DFT results

potassium praseodymium actinium oxide (K3Pr2AcO6) (C2/m)
functional: r2SCAN shifted to the HSE06 gap
n∞: 1.84
electronic dielectric constant: 3.38
n at 589 nm: 1.87
long-wavelength Δn: 0.088
birefringence at 589 nm: 0.096
Abbe number Vd: 36

Cu-Ni-Ga-Al compound CuNiGaAl (P4mm), in the PdNiGaAl lattice
functional: DFT (PBEsol)
basal-plane resistivity scaling figure of merit (ρ0λ): 9.928 10⁻¹⁶ Ω m²
c-axis resistivity–mean free path product: 13.20 10⁻¹⁶ Ω m²

La2MnVS6 (P21/c)
functional: DFT (r2SCAN)
g(EF): 0.068 per eV per atom

LiLaGe (P63mc)
functional: DFT (r2SCAN)
theoretical band-gap energy: 0.00 eV

HZO (P21/c)
functional: Boltzmann equation in r2SCAN
coherence fraction κC/(κP + κC) at 300 K from r2SCAN BTE calculations: 2.87 %
lattice thermal conductivity anisotropy ratio κ_max/κ_min at 300 K (BTE, r2SCAN): 1.33
minimum over directions of the lattice thermal conductivity κl at 300 K from r2SCAN Boltzmann transport: 12.85 W m⁻¹ K⁻¹
mean relative spectral width of the phonon modes at 300 K from Boltzmann transport theory at the r²SCAN level: 1.77 %
average κL (r2SCAN, 300 K): 14.5 W m⁻¹ K⁻¹

MnGeO4(010) (Cmmm), O-terminated, with MnGeO2 beneath
functional: r2SCAN+U
outward relaxation of surface O atoms relative to the slab center: 0.01 Å

B2 YbZn (Pm-3m)
functional: DFT (r2SCAN)
atomic volume: 22.3 Å³/atom
experiment: volume 23.90 Å³/atom (diffraction)

Ta-V compound Ta5V (Cmcm)
functional: DFT (r2SCAN)
reflectivity for light of wavelength 450 nm: 61 %
reflectivity for light of wavelength 550 nm: 61 %
reflectivity for light of wavelength 633 nm: 60 %
reflectivity for light of wavelength 650 nm: 60 %

Ca-La-Rh-Cu compound CaLaRhCu (Amm2)
functional: DFT (r2SCAN)
bare intraband plasma frequency ħω_p: 3.70 eV
lowest principal unscreened plasma frequency: 3.59 eV
lowest plasmon energy ħω_pl: 10.69 eV
plasmonic quality factor −ε1/ε2 at 633 nm: 0.01
absorptance averaged over the solar spectrum in the opaque limit: 44 %
visible light transmission (VLT) through a 10 nm film: 27 %

Ga2AsP (112) [zincblende (110)]/Dy2O3 (110) interface
functional: r2SCAN+rVV10
ideal work of separation (W_sep): 1.46 J/m2
closest atomic contact across the interface: 1.92 Å
interface dipole potential: 2.84 eV

NiHg2O (R3m)
functional: DFT (r2SCAN)
remark: the magnetic order is undecided
total magnetic moment per atom: 0.46 μB/atom

Co2PdNb4S12 (C2/m)
functional: DFT (r2SCAN)
interlayer sliding barrier: 2.20 meV/Å²
barrier height for layer gliding (at the higher-barrier gap where there are two): 2.20 meV/Å²

lanthanum bismuth telluride (La2BiTe) (R-3m), Se atom occupying a Te lattice site, 1 out of 7
functional: r2SCAN+SOC
remark: doubtful: it includes the strain energy of another functional's geometry
substitution energy: -0.59 eV

Rh-Pd-Zn-In compound RhPdZnIn (F-43m), (110)-oriented surface
functional: DFT (r2SCAN)
remark: on (110), next to Pd and Rh
dissociative chemisorption energy of H2 with fragments on neighbouring sites at the r²SCAN level: -0.78 eV

copper palladium telluride (Cu2PdTe4) (Imma)
functional: DFT (r2SCAN)
ρλ figure of merit along the worst transport axis: 17.9 ×10⁻¹⁶ Ω m²

NaNiPS4 (I4/mcm)
functional: r2SCAN shifted to the HSE06 gap
refractive index at 589 nm (E ⊥ c): 2.06
refractive index n in the crystallographic c direction at λ = 589 nm: 2.55